DFT results

| crystal | symmetry | case | theory | remark | result | measured |
|---|---|---|---|---|---|---|
| HgZnSe2 | I-42d | - | r2SCAN and r2SCAN+rVV10 | - | highest polar longitudinal optical phonon frequency 237 cm-1 | - |
| V3Cu2 | I4/mmm | Ni substituting for Cu, 1 in 10 | HSE06 | doubtful: it includes the strain energy of another functional's geometry | substitution energy -0.42 eV | - |
| Ga$_6$CuLa | P4/mmm | - | r2SCAN | - | mean interband ε″ (800–2500 nm) 50 | - |
| Pt$_2$Ca$_3$Sr$_4$ | C2/m | - | r2SCAN | - | shortest Ca–Pt distance 2.89 Å; shortest Sr–Pt distance 3.10 Å | - |
| BiZnO2F | P4mm | holes | r2SCAN+SOC | - | S at carrier concentration 1e+18 cm⁻³ and T = 900 K 706 uV/K; S at carrier concentration 1e+19 cm⁻³ and T = 900 K 512 uV/K; S at carrier concentration 1e+20 cm⁻³ and T = 900 K 314 uV/K; S at carrier concentration 1e+21 cm⁻³ and T = 900 K 123 uV/K | - |
| Sc3TeS | P21/m | - | r2SCAN | - | E$_f$ -1.31 eV/atom | - |
| Bi$_4$Rh$_7$S$_4$ | C2/m | - | r2SCAN | - | mean atomic volume 19.2 Å³ per atom | - |
| RhK$_2$N$_2$ | P$\bar{3}$m1 | - | r2SCAN | - | R(450 nm) 49 %; R(550 nm) 47 %; R(633 nm) 47 %; R(650 nm) 47 % | - |
| Ag$_3$GeS$_4$ | I$\bar{4}$2m | - | r2SCAN | - | shear modulus μ 13.5 GPa; elastic modulus (E) 37.9 GPa; ν 0.40; density 4.87 g/cm^3; bulk modulus (K) 62.6 GPa; universal anisotropic index 1.4 | - |
| Ba2Mg(BO3)2 | R-3m | at 600 K | r2SCAN | - | Λ$_{median}$ of heat-carrying phonons 3.1 nm; thermal-conductivity-weighted median phonon group velocity 2.4 km/s; median heat-carrier lifetime 1.3 ps | - |
| RuYSb$_2$ | P4/nmm | - | r2SCAN | - | width of the photon-energy range with hyperbolic dispersion 0.00 eV; mean interband ε″ (800–2500 nm) 42 | - |
| pseudo-hollandite Cr$_5$TlSe$_8$ | - | - | optB88-vdW | - | local spin moment on Cr 2.72 μ_B | - |
| Mg$_5$CaAs$_4$ | P$\bar{3}$m1 | at 300 kelvin | r2SCAN | - | Λ$_{median}$ of heat-carrying phonons 11 nm; thermal-conductivity-weighted median phonon group velocity 2.8 km/s; median heat-carrier lifetime 3.9 ps | - |
| SrAg2Ge2 | I4/mmm | - | PET-OMat-S (machine-learned potential) | - | mean atomic volume 22.1 Å³ per atom | volume 21.49 Å³/atom (diffraction) |
| NdTeO3Br | P4/nmm | - | r2SCAN+rVV10 | has imaginary modes | largest imaginary phonon frequency -147 cm-1; phonon cut-off frequency ν$_{max}$ 820 cm-1; highest Γ-point LO phonon wavenumber 679 cm-1 | - |
| TlK$_2$RbF$_6$ | P2$_1$/c | - | r2SCAN | - | convex hull distance ΔE$_{hull}$ 16 meV/atom; cohesive energy E$_c$ 3.63 eV/atom; density 4.15 g/cm^3; E$_{form}$ (SOC) -2.634 eV/atom | - |
| hexagonal Y$_3$Ge$_5$ | P$\bar{6}$2c | - | r2SCAN | - | shear modulus μ 56.9 GPa; elastic modulus (E) 139 GPa; ν 0.22; density 6.09 g/cm^3; bulk modulus (K) 81.8 GPa; universal anisotropic index 0.06 | - |
| LiRbTeCl$_6$ | P312 | neutral krypton interstitial (Kr$_{\mathrm{i}}$), vs. pure elements, 27 atoms/cell | HSE06 | doubtful: it includes the strain energy of another functional's geometry | E$_f$ 0.55 eV | - |
| C$_4$H$_6$N$_{11}$NaO$_2$ | C2/c | - | r2SCAN+rVV10 | - | number of electrons in occupied 1s states per H atom 0.5; H 1s-band center vs. VBM (occupied states) -7.10 eV | - |
| MnBi$_2$Na$_3$Se$_6$ | P$\bar{1}$ | - | r2SCAN+rVV10 shifted to the HSE06 gap | - | long-wavelength refractive index 3.46; optical permittivity ε$_{opt}$ 12.0; refractive index at a wavelength of 589 nm 3.34; birefringence Δn at long wavelengths 0.520; birefringence at a wavelength of 589 nm 0.716; optical absorption edge at 1 μm⁻¹ (direct transitions only) 0.56 eV | - |
| Zn$_5$Rh$_2$Ba | Immm | - | r2SCAN | - | density of electronic states at ε$_F$ 0.42 per eV per atom | - |
| Pd$_{20}$Sr$_3$P$_6$ | Fm$\bar{3}$m | - | r2SCAN | - | density of electronic states at ε$_F$ 0.35 per eV per atom | - |
| cubic zirconium oxysulfide | - | 1s core orbital of oxygen | HSE06 | - | electron binding energy with the valence band edge E$_v$ taken as zero 527.84 eV | - |
| Mn$_4$KO$_8$ | Cm | - | HSE06 | - | calculated electronic band gap 1.94 eV | - |